Calculated properties

1. NiSbO$_4$ [I4$_1$md, #109]: r2SCAN+U absorption of a small sphere in water (400 to 700 nm) 18 μm²/μm³, absorption of a small sphere in water (700 to 1350 nm) 12 μm²/μm³
2. Ca$_3$LaMg$_8$ [R3m, #160]: r2SCAN meta-GGA field gradient Vzz (La) -1.90 ×10²¹ V/m², field gradient's asymmetry (La) 0.00, quadrupole coupling size (La) 9.45 MHz, highest NQR line (La) 2.03 MHz
3. YbNb$_3$O$_6$ [P6$_3$22, #182]: r2SCAN meta-GGA net magnetic moment 0.0 μB/atom
4. W$_2$TaMo$_3$ [Cmm2, #35]: r2SCAN meta-GGA electron-phonon coupling constant λ 0.282, electrons' mean free path at 300 K 16.80 nm
5. Ba$_2$Sr$_2$PBr$_5$ [Immm, #71]: r2SCAN meta-GGA (remark: doubtful: two programs disagree under PBEsol) volume 36 Å³/atom
6. α-quartz GeO2 [P3121], -1.5% biaxial strain in the (0001) plane: PET-OMAD-S (machine-learned potential) volume 13 Å³/atom; vs experimental value: unstrained GeO2 (P3121): volume = 13.54 Å³/atom (298 K, diffraction)
7. Ni8Pt2Ge [C2/m]: r2SCAN meta-GGA magnetisation 0.45 T, spin polarisation at Fermi level -62 %
8. Na$_2$SrF$_4$ [I4$_1$/amd, #141]: r2SCAN meta-GGA energy above hull 53 meV/atom, cohesive energy 4.52 eV/atom, density 3.52 g/cm³
9. BeO(10$\bar{1}$0)/CuCrO$_2$(1$\bar{1}$02) interface, coincidence cell 4: r2SCAN+rVV10 with HSE06 band edges valence offset (film less substrate) -2.64 eV, conduction offset (film less substrate) 3.69 eV
10. In$_2$Si$_2$O$_7$ [C2/m, #12], -0.8% uniaxial strain along [010]: r2SCAN meta-GGA longest distance from In to its first shell of neighbours 2.253 Å, mean transverse strain 0.253 %
11. C$_5$H$_9$Br$_4$FeN$_2$ [P2$_1$, #4]: r2SCAN+rVV10 Curie Weiss temperature -30 K
12. MgGaAlTe$_4$ [I$\bar{4}$, #82]: r2SCAN+rVV10 elastic constant (C16) 0.6 GPa
13. C$_{52}$H$_{32}$N$_6$ [P$\bar{1}$, #2], at 1.5 GPa: DD-RSH-CAM calculated band gap 3.5 eV
14. Cd$_3$BeS$_4$ [P$\bar{4}$3m, #215], H$_{\mathrm{i}}$ defect, in the growth that favours it most: r2SCAN with HSE06 band edges formation energy with Fermi level at valence band top (charge +1) -0.07 eV, formation energy with Fermi level at valence band top (charge -1) 4.16 eV
15. wurtzite ZnTe(11$\bar{2}$0) surface, terminated by ZnTe over ZnTe: r2SCAN+rVV10 tensile surface stress averaged over directions 0.3 N/m
16. TiV$_3$O$_8$ [P1, #1]: r2SCAN+U isochoric specific heat at 298 K 0.661 J/(g K)